First-principles data

Formula & Symmetry & Functional & Remark & Result & measured \\
\hline
ClIrLa & P-3m1, #164 & r²SCAN+rVV10 & - & crystal density 7.58 g/cm³; energy relative to competing phases 52 meV/atom; crystal binding energy relative to isolated atoms 6.05 eV per atom; total density of states (TDOS) at E_F 0.23 per eV per atom & - \\
Fe3GaN & Pm-3m, #221 & r2SCAN & - & crystal density 8.270 g/cm³; mean distance to the closest neighbouring atom 2.001 Å; lattice parameter a 3.695 Å; mean distance d_avg of the 2 nearest atoms from the Fe site 1.848 Å & a = 3.797 Å (powder, X-ray diffraction) \\
Cu2GeMgSe4 & I-4, #82 & r2SCAN & - & crystal density 4.951 g/cm³; mean distance to the closest neighbouring atom 2.427 Å; lattice parameter a 5.646 Å; c lattice constant 11.36 Å; mean distance d_avg of the 4 nearest atoms from the Mg site 2.558 Å & - \\
GaPt2Sb & Pmmn, #59 & r2SCAN & - & crystal density 12.85 g/cm³; energy relative to competing phases 42 meV/atom; crystal binding energy relative to isolated atoms 4.74 eV per atom; total density of states (TDOS) at E_F 0.37 per eV per atom & - \\
a-SiO2-Al2O3-P2O5 (molar ratio 62.1:22.1:15.9) & - & r²SCAN+rVV10 & a learned potential made the glass & volumetric mass density 2.43 g/cm³ & - \\
a-Ga2O3-In2O3-ZnO (25 mol% In2O3 and 14.8 mol% ZnO, balance Ga2O3) & - & r²SCAN+rVV10 & a learned potential made the glass & mass per unit volume 5.823 g/cm³; E 111.222 GPa; ⟨CN_cation⟩ 4.915; avg. bond length 1.989 Å; E_form -1.916 eV per atom & - \\
amorphous In79Ga21 oxide & - & r²SCAN+rVV10 & a learned potential made the glass & mass per unit volume 6.680 g/cm³; E 109.003 GPa; ⟨CN_cation⟩ 5.488; avg. bond length 2.119 Å; E_form -1.834 eV per atom & - \\
O4SeSn2 & P21/c, #14 & r²SCAN+rVV10 & - & crystal density 6.64 g/cm³; energy relative to competing phases 91 meV/atom; crystal binding energy relative to isolated atoms 4.59 eV per atom & - \\